DFT results

SrTi<sub>0.5</sub>Nb<sub>0.5</sub>O<sub>3</sub> (Pm-3m, No. 221), random alloy by DFT (r2SCAN) -> average first-neighbour Nb–O interatomic distance 2.00 Å, average first-neighbour Ti–O interatomic distance 1.98 Å
orthorhombic Ga<sub>2</sub>GeO<sub>5</sub> (Pnnm, No. 58), electrons by r²SCAN+SOC -> highest power factor normalised by the relaxation time at 900 K 12 ×10¹⁰ W/(m K² s)
WC-type MoP(0001) on a columbite MgNb<sub>2</sub>O<sub>6</sub>(100) substrate by r²SCAN+rVV10 -> minimum interfacial distance 2.19 Å, interface dipole (ID) 2.09 eV
rhombohedral Ca<sub>4</sub>ZnTa<sub>3</sub>N<sub>8</sub> (R-3m, No. 166) by DFT (r2SCAN) -> calculated E<sub>gap</sub> 0.0 eV
monoclinic YInS<sub>3</sub> (P2<sub>1</sub>/m, No. 11), electrons by r²SCAN+SOC -> highest power factor normalised by the relaxation time at room temperature 4.9 ×10¹⁰ W/(m K² s), highest power factor normalised by the relaxation time at 600 K 13 ×10¹⁰ W/(m K² s), highest power factor normalised by the relaxation time at 900 K 23 ×10¹⁰ W/(m K² s)
trigonal GeO8Si3 (P3221, trigonal), Ho substitutional on Ge by r²SCAN with HSE06 band edges -> unpaired electron count excluding 4f shells at charge +3 2
tetragonal CaBe<sub>2</sub>Ge<sub>2</sub> (P4/nmm, No. 129) by DFT (r2SCAN) -> cell volume per atom 16 A^3/atom; vs measured: volume = 16.03 Å³/atom (diffraction)
LuScN2 (R-3m) by DFT (r2SCAN) -> ΔE(VB1–VB2) 0.01 eV
CsK2NpO4 (C2/m) by DFT (r2SCAN) -> hole effective mass along b 4.2 m_e
rhombohedral PtAl<sub>4</sub> (R-3m, No. 166), on the lattice of NiAl4 by DFT (r2SCAN) -> calculated E<sub>gap</sub> 0.0 eV
monoclinic C<sub>24</sub>H<sub>14</sub>O (P2<sub>1</sub>, No. 4) by r²SCAN+rVV10 shifted to the HSE06 gap -> calculated E<sub>onset</sub> − E<sub>g</sub> 0.03 eV, direct absorption onset at α = 10 μm⁻¹ 2.70 eV, α<sub>direct</sub> at λ = 589 nm 0.00 per μm, theoretical maximum power conversion efficiency of a 0.5 μm thick solar cell from direct absorption 9.0 %
cubic InNiBi (F-43m, No. 216) by hybrid DFT (HSE06) -> density of electronic states g(E) within roughly 0.2 eV on either side of the Fermi level 0.323 states/eV per atom, Fermi velocity averaged over the Fermi surface 9.913 10⁵ m/s
zinc-blende scandium(III) nitride by hybrid DFT (HSE06) -> cell volume per atom 14 A^3/atom; vs measured: ScN (Fm-3m): volume = 10.94 Å³/atom (diffraction)
rhombohedral Cd<sub>4</sub>PbS<sub>4</sub>Se (R3m, No. 160), on the lattice of Cd4HgS4Se by hybrid DFT (HSE06) -> calculated E<sub>g</sub> (direct) 2.118 eV
monoclinic TlAgO(SeO<sub>4</sub>) (C2/c, No. 15) by DFT (r2SCAN) -> electron band mass 0.37 m_e
orthorhombic CsAg<sub>2</sub>PS<sub>4</sub> (I222, No. 23) by r²SCAN+rVV10 -> electron DOS mass m<sub>de</sub> 0.43 m_e, conduction band effective density of states N<sub>c</sub> at room temperature 7.1e+18 cm⁻³, energy separation to the next conduction band 1.18 eV, hole effective mass m<sub>p</sub>* 0.55 m_e, effective hole mass for density of states calculations 0.53 m_e, valence band effective density of states N<sub>v</sub> at room temperature 9.7e+18 cm⁻³
Hf3TiP4 (P3m1), at 5 GPa by BLYP -> cell volume per atom 18 A^3/atom
trigonal PbYInCl<sub>6</sub> (P-31c, No. 163) by r²SCAN+rVV10 -> Bader partial charge averaged over Pb sites 1.35 e, Bader partial charge averaged over Y sites 2.17 e, Bader partial charge averaged over In sites 0.85 e, Bader partial charge averaged over Cl sites -0.73 e
rhombohedral TiVMo<sub>2</sub>O<sub>6</sub> (R3, No. 146) by r²SCAN+U -> nonpolar reference energy per atom above the polar state 250 meV/atom
monoclinic VBSeS<sub>3</sub> (C2/m, No. 12) by r²SCAN+rVV10 (remark: the magnetic order is undecided) -> maximum on-site magnetic moment 1.23 μB, spontaneous magnetization 0.00 T, unsigned degree of spin polarisation at E<sub>F</sub> 0.00 %, ferromagnetic stabilization energy relative to the lowest competing magnetic order 0.0 meV per magnetic atom
rhombohedral Ba<sub>4</sub>HfO<sub>6</sub> (R-3c, No. 167), vacancy-mediated O self-diffusion, ion charge: -2, path: the easiest by HSE06 on a learned potential's paths -> diffusion barrier 0.28 eV
hexagonal CaGdNi<sub>2</sub>P<sub>2</sub> (P6<sub>3</sub>/mmc, No. 194) by DFT (r2SCAN) -> CIE 1976 lightness 74, CIELAB a* -4, CIE b* 10, CIELAB chroma C* 11
orthorhombic ZrCu<sub>6</sub>Zn<sub>6</sub> (Immm, No. 71) by DFT (r2SCAN) -> absorption cross section per unit volume of a small sphere in water from 400 to 700 nm 21 μm²/μm³, absorption cross section per unit volume of a small sphere in water from 700 to 1350 nm 3.0 μm²/μm³
orthorhombic CaSn<sub>4</sub> (Imma, No. 74) by DFT (r2SCAN) -> n(Sn 5s) per atom summed over filled states 1.6, occupied Sn 5s band center relative to the Fermi level -6.89 eV, n(Sn 5p) per atom summed over filled states 2.6, occupied Sn 5p band center relative to the Fermi level -2.99 eV
tetragonal MgIn<sub>2</sub>Ga<sub>2</sub> (P4/mbm, No. 127) by DFT (r2SCAN) -> unscreened free-electron (Drude) plasma energy 7.96 eV, lowest of the three principal unscreened plasma energies 7.48 eV, lowest plasmon frequency 12.10 eV, plasmonic figure of merit −ε′/ε″ at 633 nm 1.6, solar absorptance of an opaque sample 14 %, daylight transmission at 10 nm thickness 12 %
orthorhombic Hf<sub>3</sub>IrN (Cmcm, No. 63) by DFT (r2SCAN) -> electric field gradient V<sub>zz</sub> at N -0.52 ×10²¹ V/m², electric field gradient asymmetry η at the nitrogen nucleus 0.57, absolute value of the nuclear quadrupole coupling constant of nitrogen 0.256 MHz, position of the highest-frequency peak in the nitrogen NQR spectrum 0.229 MHz
Hf<sub>2</sub>CS MAX phase (P6<sub>3</sub>/mmc, No. 194) by DFT (r2SCAN) -> real relative permittivity (n² − k²) at 633 nm -3.6, Im(ε) at 633 nm 11
rhombohedral Na<sub>2</sub>PbHgBr<sub>6</sub> (R3, No. 146) by r²SCAN+rVV10 -> calculated minimum vertical gap between the valence and conduction bands 2.53 eV, calculated SOC-corrected band gap 2.05 eV
CdI2-type silicon(IV) sulfide by r²SCAN and r²SCAN+rVV10 -> electronic contribution to the dielectric constant 6.22, ionic dielectric constant 4.46, refractive index 2.49, Δn 0.585, reflectivity below the band gap 0.183, electronic polarisability 8.33 Å³ per formula unit
monoclinic Cu<sub>2</sub>RhSe<sub>4</sub> (P2/m, No. 10) by DFT (r2SCAN) -> G 26.1 GPa, Young's modulus (Y) 70.4 GPa, Poisson's ratio σ 0.35, crystal density 6.77 g/cm³, bulk modulus 66.9 GPa, Ranganathan–Ostoja-Starzewski anisotropy index 2.8
tetragonal MgMo<sub>2</sub>O<sub>6</sub> (P4<sub>2</sub>/mnm, No. 136) by hybrid DFT (HSE06) -> calculated minimum vertical gap between the valence and conduction bands 2.50 eV, calculated SOC-corrected band gap 2.20 eV
trigonal In<sub>2</sub>GaAs<sub>3</sub> (P3m1, No. 156) by DFT (r2SCAN) -> enthalpy of formation -0.4 eV/atom